DFT results

| Formula | Symmetry | Method | Result | expt. |
|---|---|---|---|---|
| Ir3Rh | Pm-3m | r2SCAN | volume 14.1 Å³/atom | - |
| Bi₂Ge₃Te₆ | R3̄m | r2SCAN+D4 | energy of formation -0.12 eV/atom | formation enthalpy -266.9 kJ/mol (powder, 298 K, EMF of concentration cells) |